HSE06+D3(BJ) predicts that C12H10P2Te2 (space group P1) (at 2 GPa) has a calculated direct gap E_g,dir of 1.359 eV.
HSEsol+SOC predicts that ordered Sn₀.₂₅Ge₀.₁₂₅Si₀.₆₂₅ (space group Cmm2, orthorhombic) has a calculated direct gap E_g,dir of 0.557 eV and a hole effective mass (harmonic mean over directions) of 0.159 m₀.
HSE06 gives alpha-cristobalite SiO₂ (space group P4₁2₁2, tetragonal) a calculated direct gap E_g,dir of 7.509 eV. As measured, SiO2 (P42/mnm) has an optical gap of 8.75 eV (single crystal, 290 K, optical absorption threshold).
AM05 predicts that Ti₂NbVO₈F₂ (space group Cm, monoclinic) has a calculated direct gap E_g,dir of 2.385 eV.
r2SCAN gives LaScSe₃ (space group Pnma, orthorhombic) a calculated direct gap E_g,dir of 1.643 eV.
HSE06 gives CsPbBr₃ (space group P4/mbm, tetragonal) (ε = -3% along [001], all other strain components zero) a calculated direct gap E_g,dir of 2.467 eV, a hole effective mass (harmonic mean over directions) of 0.199 m₀, an elastic strain energy of 6.588 meV atom⁻¹ and a σ_uniaxial (tensile > 0) of -1.652 GPa. As measured, unstrained CsPbBr3 (Pnma) has a hole mass of 0.26 m_e (angle-resolved photoelectron spectroscopy).
r2SCAN+D4+SOC predicts that CsAcTe₂ (space group P6₃/mmc, hexagonal) has a calculated direct gap E_g,dir of 2.275 eV.
M06-SX predicts that zinc-blende BeS (space group F4̄3m, cubic) (-1% [001] uniaxial strain) has a calculated direct gap E_g,dir of 7.141 eV, an elastic strain energy of 0.585 meV atom⁻¹ and a σ_uniaxial (tensile > 0) of -1.301 GPa.
HSE06 gives ordered Ga₀.₅Al₀.₅N (space group Cm, monoclinic) (+0.75% [100] uniaxial strain) a calculated direct gap E_g,dir of 4.241 eV.
HSE06+D3(BJ) gives bismuthinite (Bi₂S₃) (space group Pnma, orthorhombic) (biaxially strained by +3% in the (100) plane) a calculated direct gap E_g,dir of 2.102 eV. In experiments on Bi2S3 (Pnma), the smallest direct gap is 1.7 eV (electrodeposited film).
HSE06 predicts that Tl₂Te (space group P3̄m1, trigonal) has a calculated direct gap E_g,dir of 0.877 eV.
WC predicts that Cu₂ZnI₄ (space group I4̄2m, tetragonal) (ε = +2% along [100], all other strain components zero) has a calculated direct gap E_g,dir of 1.519 eV. As measured, Cu2ZnI4 (I-42m) has a band gap of 3.1 eV (film, optical absorption).